Calculated properties

cubic Laves phase Pt2Ho by PBEsol -> lattice constant a 7.566 Å [measured: a = 7.591 Å (diffraction)]
tetragonal Al3Ag4 (I4mm) by r2SCAN -> lattice constant a 2.857 Å, lattice constant c 28.49 Å, density 7.318 g/cm³, mean distance to the nearest neighbour 2.819 Å
trigonal MgBr2 (magnesium bromide) (P-3m1) by SCAN -> lattice constant a 3.834 Å, lattice constant c 6.448 Å [measured: a = 3.81, c = 6.26 Å (powder X-ray diffraction)]
B2 RhY (Pm-3m) by vdW-DF3-opt2 -> lattice constant a 3.403 Å [measured: a = 3.407 Å (diffraction)]
orthorhombic SnSi4C3Ge2 (Imm2), (100) biaxial strain, ε = -1% by r2SCAN+rVV10 -> lattice constant a 3.129 Å, lattice constant b 3.194 Å, lattice constant c 31.47 Å, density 4.354 g/cm³, mean distance to the nearest neighbour 2.019 Å, shortest distance from Si to its first shell of neighbours 1.802 Å
VPt7 (Fm-3m), at 4 GPa by r2SCAN -> lattice constant a 7.818 Å, density 19.69 g/cm³, mean distance to the nearest neighbour 2.764 Å, shortest distance from V to its first shell of neighbours 2.764 Å, longest distance from V to its first shell of neighbours 2.764 Å, change in volume -1.493 %
tetragonal MnNa2SiSe4 (P-4) by PBEsol -> lattice constant a 6.766 Å, lattice constant c 8.879 Å, density 3.635 g/cm³, mean distance to the nearest neighbour 2.476 Å, shortest distance from Se to its first shell of neighbours 2.288 Å, longest distance from Se to its first shell of neighbours 2.472 Å
HfTi3N4 (I4/mmm) by r2SCAN -> lattice constant a 4.328 Å, lattice constant c 8.626 Å, density 7.772 g/cm³, mean distance to the nearest neighbour 2.147 Å